Task: estimate the r2SCAN result for Sr3YV2O8 in P4mm.
Answer: V/N 13 Å³ per atom

Q: What does r2SCAN give for NbMn3B4 in Pm?
A: The V/N is 9 Å³ per atom.

Task: estimate the GW (G0W0 from PBE) result for ordered Ge0.5Si0.5O2 in Cmmm.
Answer: calculated minimum direct band gap 5.639 eV

Task: estimate the PET-OMAD-S (machine-learned potential) result for ordered Zr0.5Ti0.5N in P4/mmm.
Answer: polycrystalline shear modulus in the Voigt-Reuss-Hill approximation 145.3 GPa, Hill Young's modulus EH 366.7 GPa, largest normal-mode wavenumber at the simulation cell's Brillouin-zone center 586.8 cm⁻¹, alloy formation enthalpy from the Fm-3m parent compounds TiN and ZrN 76.44 meV atom⁻¹, VRH Poisson's ratio 0.262 and longitudinal wave velocity of the polycrystalline aggregate 8.315 km s⁻¹

Task: estimate the r²SCAN+rVV10 result for ordered SiNI0.5Cl0.5 in P21.
Answer: V/N 20 Å³ per atom

Q: What does r²SCAN+D4 give for ordered BiI0.5Br0.5 in C2/m?
A: The magnetization M is 0.0 μB/atom.

Q: What does PBEsol give for ordered RbO3I0.5Br0.5 in R3m?
A: The incompressibility is 23 GPa.

Task: estimate the PBEsol result for Li in Im-3m (-4.5% (001) biaxial strain).
Answer: ρph(300 K) in the ab plane 10.87 μΩ cm, c-axis resistivity due to electron-phonon scattering at room temperature 10.21 μΩ cm, total EPC strength λ 0.438 and electron mean free path at room temperature 10.79 nm
Measurements on unstrained Li (bcc, Im-3m) find a resistivity of 8.55 μΩ cm (273 K). Measurements on unstrained Li (phase not stated) find an electron–phonon coupling constant of 0.45 (point-contact (transport-like) lambda, free-electron model, point-contact spectroscopy).

Task: estimate the PBEsol, quasi-harmonic to first order result for Sc2Mo3GaSi3 in P-1.
Answer: orientationally averaged linear TEC α at room temperature (GGA-PBEsol) 7.1 10⁻⁶/K, average αL (PBEsol, 300–1000 K) 7.9 10⁻⁶/K, average Grüneisen parameter at room temperature (PBEsol) 1.53 and (∂P/∂T)_V at room temperature from PBEsol 3.62 MPa/K

Task: estimate the r²SCAN+D3(BJ) result for LiOH in P4/nmm.
Answer: total (electronic + ionic) dielectric constant 6

Q: What does r²SCAN+rVV10 give for SbO(AsO4) in P212121?
A: The ΔEf is -1.4 eV per atom.

Q: What does PBEsol give for Si2GeSn in Pmm2 (+2.25% biaxial strain in the (001) plane)?
A: The vt (polycrystal) is 3.189 km s⁻¹ and the θD from the mean sound velocity is 361.9 K.

Q: What does LDA give for an isolated sheet of ordered GaTe0.5Se0.5 (parallel-stacked bilayer, Te on top of Se) (remark: doubtful)?
A: The E_vac − E_CBM is 4.8 eV.

Q: What does PBEsol+DMFT at 600 K, paramagnetic give for NiCoO3 in R-3m (double counting: following, kelvin: 600)?
A: The paramagnetic DMFT band gap is 0.3 eV, the largest dynamically screened local magnetic moment along a single axis in the paramagnetic phase (DMFT) is 1.9 μB and the largest DMFT instantaneous local moment m_inst along the spin quantisation axis is 1.90 μB.

Q: What does r²SCAN, fully quasi-harmonic give for MoAsP in Cmc21?
A: The orientationally averaged coefficient of linear thermal expansion αL at room temperature from fully quasiharmonic r²SCAN calculations is 6.6 10⁻⁶/K.

Q: What does r²SCAN, for the best-conducting or the mean polarisation give for Zr2Ag2Al in I4/mmm (remark: above a zero of ε1 at 2.17 eV that is too damped to count)?
A: The energy ħω_pl of the lowest plasma resonance (highest-conductivity or mean polarisation) is 13.27 eV.

Q: What does r²SCAN+rVV10 give for NaNbCl6 in R3?
A: The V/N is 26 Å³ per atom.
Experiment gives NaNbCl6 (P21/c) a volume of 26.04 Å³/atom (diffraction).

Q: What does LDA give for CaCN2 in R-3m?
A: The V/N is 14 Å³ per atom.
When it is measured, the volume is 14.54 Å³/atom (diffraction).

Q: What does PBEsol give for La3YN in Pm-3m (cell parameters taken from La3InN)?
A: The average nearest-neighbor distance is 2.742 Å and the average nearest-neighbor distance at the 12-coordinate Y site is 3.581 Å.

Q: What does PBEsol give for ordered Sr0.75Ca0.25 in Pm-3m?
A: The ρ_calc is 2.570 g/cm^3, the average nearest-neighbor distance is 4.105 Å, the a is 5.806 Å, the mean interatomic distance between calcium and its 12 nearest neighbouring atoms is 4.105 Å and the mean interatomic distance between strontium and its 12 nearest neighbouring atoms is 4.105 Å.

Q: What does r2SCAN give for Co2Ni2Be3Si in R-3m?
A: The V/N is 9 Å³ per atom.

Task: estimate the r2SCAN result for IrPS in Pmn21.
Answer: ΔEf -0.8 eV per atom

Q: What does r²SCAN+rVV10 give for Sr8H8I5Br3 in P4mm?
A: The ΔEf is -1.5 eV per atom.

Task: estimate the r²SCAN+rVV10 result for RhBr2Cl in Fddd.
Answer: ρ_calc 5.04 g/cm^3, formation energy with respect to competing phases 0 meV atom⁻¹ and E_coh 3.21 eV per atom

Task: estimate the r2SCAN result for Pt5SbTe4 in R3m.
Answer: ρ_calc 11.15 g/cm^3, formation energy with respect to competing phases 33 meV atom⁻¹, E_coh 4.35 eV per atom and total DOS at the Fermi energy 0.44 per eV per atom

Task: estimate the r²SCAN with spin-orbit coupling result for Cd6PdO8 in Fm-3m.
Answer: valley splitting Δv of the valence band edge at the r²SCAN level 0.000 meV

Q: What does r2SCAN give for RbKTc2Cl6 in Fm-3m?
A: The ΔEf is -1.2 eV per atom.

Task: estimate the HSE06 result for CsInPo2 in I4/mcm.
Answer: calculated bandgap 1.5 eV

Task: estimate the VASP (PBEsol) result for Si, doped with 10^18.15 cm⁻³ B, grown at 1000 °C.
Answer: log₁₀(p/cm⁻³) 18.12, log₁₀ solid solubility (cm⁻³) 19.91 and dopant supersaturation -0.530 eV

Q: What does BEEF-vdW give for Tb5Ni2Sb in I4/mcm (compare: mixture)?
A: The E_f (BEEF-vdW) is -0.537 eV per atom, the σ(ΔEf) over the BEEF-vdW ensemble is 0.083 eV per atom, the spread in the energy relative to the mixture of competing phases is 12 meV atom⁻¹ and the ensemble probability of stability against decomposition into its competing phases is 44 %.

Task: estimate the r²SCAN+rVV10 result for B2SeS2 in Cm.
Answer: ρ_calc 2.85 g/cm^3, formation energy with respect to competing phases 109 meV atom⁻¹ and E_coh 4.57 eV per atom

Q: What does r²SCAN+rVV10 give for Rb2AuScI6 in Fm-3m?
A: The ρ_calc is 4.92 g/cm^3, the formation energy with respect to competing phases is 118 meV atom⁻¹ and the E_coh is 3.01 eV per atom.